First-principles data

| crystal | symmetry | method | linear thermal expansion coefficient αa at 300 K [10⁻⁶/K] | coefficient of linear thermal expansion (CLTE) parallel to b at 300 K [10⁻⁶/K] | c-axis CTE at 300 K [10⁻⁶/K] | expt. |
|---|---|---|---|---|---|---|
| Mg2VO4 | I4_1/amd | r2SCAN+U | 8.2 | 8.2 | 4.4 | - |
| ordered Sc0.5Al0.5N | Pmc2_1 | r²SCAN | 4.6 | 3.0 | 3.7 | - |
| Pd2Si | P-62m | r²SCAN | 18.3 | 18.3 | 3.5 | linear thermal expansion coefficient = 19.4 10⁻⁶/K (in the basal plane, 295 to 1073 K, in situ powder XRD), linear thermal expansion coefficient = 1.6 10⁻⁶/K (along c, 295 to 1073 K, in situ powder XRD) |